Simulation summary

Compound  Symmetry  Case  lab value  Theory  Remark  Result
Au1 Ir1 Y2  Fm-3m  -  -  r²SCAN  -  nearest neighbours (Y–Au) 3.03 Å; nearest neighbours (Y–Ir) 3.03 Å
kesterite-type Cu2ZnGeTe4(001) on orthorhombic MoO3(100)  -  -  -  r2SCAN+rVV10  -  work of separation 0.31 J/m²; shortest distance across 1.90 Å; interface dipole -1.09 eV
Ag1 In1 S4 Te1  Imma  -  -  HSE06  -  electronic permittivity 9.38; refractive index 3.06; birefringence 0.520; reflectance below the gap 0.258; electronic polarisability 29.1 Å³ per formula unit
hexagonal Mn3Sn  P63/mmc  double counting: fixed, kelvin: 600  -  r2SCAN+DMFT at 600 K with a fixed double counting  -  magnetic ions' share of the states at the poorer edge of the gap by DMFT, taken as 0 if there is no gap or a wide band sets it 0.00 %
Ca5Si4  C2/m  (001) surface, ending in half a plane of Ca over CaSi  -  r²SCAN  -  surface energy 0.79 J/m2
RbK2Cu2F7  I4/mmm  -  -  r2SCAN+U  -  electrons per atom (filled shells, F 2p) 5.8; band centre from the valence band top (filled shells, F 2p) -3.22 eV
WC-type ZrTe(10-11) on hexagonal BaNiO3(10-10)  -  -  -  r2SCAN+rVV10  this method failed a lab check: work of separation  work of separation 2.82 J/m²
ordered Al0.6In0.4P0.4Sb0.6  Cm  on the lattice of Al3In2As2Sb3  -  r²SCAN  -  hole mass (harmonic mean over directions) 0.169 m_e
Mg1 O6 Ta2  Pbcn  -  Mg1 O6 Ta2 (P42/mnm): volume 11.38 Å³/atom (diffraction)  HSE06  -  volume 11.2 Å³/atom
Ag2 S3 Si1  Cc  -  -  HSE06  -  mean electron mass 0.23 m_e
Co1 Lu1 O2  R-3m  -  -  r2SCAN+U  -  field gradient Vzz (Lu) 24.9 ×10²¹ V/m²; field gradient's asymmetry (Lu) 0.00; quadrupole coupling size (Lu) 2105 MHz; highest NQR line (Lu) 451 MHz; field gradient Vzz (Co) -5.53 ×10²¹ V/m²; field gradient's asymmetry (Co) 0.00
Co1 La2 Mn1 Si6  Amm2  -  -  MACE-MPA-0 (machine-learned potential)  -  lowest optical phonon at the zone centre (negative if imaginary) 91.44 cm⁻¹
Co1 Ni1 Sb2 Zr2  Fdd2  cobalt-site rhodium (Rh(Co)), 1 in 4  -  r²SCAN  -  density of states within about 0.4 eV of the Fermi level 0.456 states/eV per atom
Cs1 F3 Rb1  Cm  -  -  r2SCAN shifted to the HSE06 gap  -  refractive index at 589 nm (at 54° from b) 1.45; refractive index at 589 nm (at 36° from b) 1.45; refractive index at 589 nm (at 24° from a) 1.78
Fe2 Ni1 Rh1  Pmmm  -  -  r2SCAN with spin–orbit coupling  -  orbital moments (spins along a, Ni) 0.042 μB
YbSeO4  Cmcm  -  -  r²SCAN  -  volume 13.9 Å³/atom